Table 4. Atomic electron affinity of some elements
Element	EA (eV)
cobalt (Co)	0.66
sulfur (S)	2.08
lead (Pb)	0.36
argon (Ar)	unbound
scandium (Sc)	0.18
manganese (Mn)	unbound